orthorhombic lanthanum scandium oxide / r²SCAN+D3 / computed energy gap: 4.51 eV [observed: band gap = 6.0 eV (onset of optical conductivity)]
Ni3Er2B6 (Cmmm) / r²SCAN / bulk modulus: 202 GPa
rock-salt scandium monosulphide, neutral vacancy on the scandium sublattice, Sc-rich growth conditions / r²SCAN / formation energy before relaxation: 1.14 eV / change in total magnetization: 0.0 Bohr magnetons
Ni(001) on TiO2-ended SrTiO3(001) (cubic perovskite structure) / r²SCAN+rVV10 with HSE06 band edges / electron injection barrier: 0.355 eV
Al3Nb5C (P6_3/mcm) / SevenNet-0 (machine-learned potential) / ΔEf: -0.42 eV atom⁻¹
C6H8Cl2N4S2 (P2_1/c) / r²SCAN+rVV10 / C46: -0.6 GPa
Sn3Eu5H (I4/mcm), (001) facet, terminated by 2 Eu over SnH / r²SCAN / electron work function: 2.73 eV
Cmcm KCuO2(010) on Im-3 IrP3(110) / r²SCAN+rVV10 with HSE06 band edges / band offset VBM(film) − VBM(substrate): -2.71 eV / band offset CBM(film) − CBM(substrate): -0.460 eV
LiNH11B3 (Cc), p-type carriers / HSE06 with spin–orbit coupling (remark: The holes are so heavy that they may hop rather than move in bands, which the calculation assumes) / thermoelectric power at 300 K and a carrier density of 1e+18 cm⁻³: 760 μV K⁻¹ / thermoelectric power at 300 K and a carrier density of 1e+19 cm⁻³: 562 μV K⁻¹ / thermoelectric power at 300 K and a carrier density of 1e+20 cm⁻³: 363 μV K⁻¹ / thermoelectric power at 300 K and a carrier density of 1e+21 cm⁻³: 163 μV K⁻¹
Ag6Zn7 (R-3m) / r²SCAN / Ag 4d partial density of states at the Fermi level per eV per Ag atom: 0.030 / Zn 3d partial density of states at the Fermi level per eV per Zn atom: 0.005
CdHo2H2 (I4/mmm) / r²SCAN, with independent particles / film k at 365 nm: 2.22 / n (film, λ = 365 nm): 1.83
SnCu2GeO6 (Pmm2) / r²SCAN+D3(BJ) / largest Sn–ligand distance in the first coordination shell: 1.981 Å
SnInSc2 (P4/mmm) / r²SCAN / average Bader volume of Sc: 13.9 Å³ / average Bader volume of In: 29.2 Å³ / average Bader volume of Sn: 32.5 Å³
HgAgSI (Pmma), +2.4% equibiaxial strain in (001) / LDA / me*: 0.22 m_e
InNi2Sc2 (P4/mbm) / r²SCAN / plasma frequency ωp: 3.4 eV / root mean square electron velocity on the Fermi surface: 0.41 ×10⁶ m/s / N_↑(EF) + N_↓(EF): 0.46 per eV per atom / total e–ph coupling constant: 0.28 / transport EPC parameter: 0.31 / median phonon energy weighted by α_tr²F(ω)/ω: 15 meV
BaPd2Al5 (Immm) / r²SCAN, with independent particles / film k at 193 nm: 1.64 / n (film, λ = 193 nm): 1.04 / absorber thickness for OD = 3 at λ = 193 nm: 69 nm
Th3CrN6 (Cmc2_1) / r²SCAN / distance to the convex hull: 0.0 meV per atom / atomisation energy per atom: 6.58 eV atom⁻¹ / ρ: 8.92 g/cm3 / E_form (SOC): -1.575 eV atom⁻¹
HgMn5 (C2/m) / r²SCAN / maximum local magnetic moment: 4.02 Bohr magnetons / magnetisation μ0M: 0.00 T / absolute value of the spin polarization at EF: 0.00 % / energy by which FM order is favored over the best competing order: -152 meV per magnetic atom
Nb2Te (C2/m) / r²SCAN / plasma energy: 2.13 eV / rms Fermi velocity ⟨v_F²⟩^(1/2): 2.62 ×10⁵ m/s / λ × ρ0: 31.4 ×10⁻¹⁶ Ω m² / minimum plasma frequency: 1.88 eV / largest intraband plasma frequency: 2.29 eV / ρλ product along the best axis: 27.9 ×10⁻¹⁶ Ω m²
BiIn2As (I-42d) / r²SCAN+rVV10 / In 5s orbital occupancy per atom: 1.1 / indium 5s band centre (filled states only, Fermi level at zero): -5.84 eV / In 5p orbital occupancy per atom: 1.7 / Bi 6s orbital occupancy per atom: 1.6 / bismuth 6s band centre (filled states only, Fermi level at zero): -10.86 eV / Bi 6p orbital occupancy per atom: 3.4
Pb2Ti2O5 (P4/mmm) / PBEsol+DMFT / largest lasting magnetic moment of any d shell in the paramagnetic regime: 0.111 Bohr magnetons / highest instantaneous on-site magnetic moment of the d electrons: 1.240 Bohr magnetons / quasiparticle mass enhancement: 1.199
Pmn21 Ag3PS4(010) on P63mc ZnS(10-10) [4H polytype] / r²SCAN+rVV10 / W_sep: 0.509 J/m² / minimum distance across the interface d_min: 2.42 Å / interface dipole potential: -0.215 eV
Cd6S2SeTe3 (P3m1), neutral tellurium-on-sulfur antisite defect (site 2 of 2), supercell of 36 atoms / GGA-PBEsol / computed energy gap between occupied and unoccupied states: 0.161 eV / computed width of the largest electronic gap close to EF: 0.263 eV
Fe5Rh6Cu (Cmmm) / r²SCAN / distance between the nearest iron and rhodium atoms: 2.55 Å / distance between the nearest rhodium and copper atoms: 2.61 Å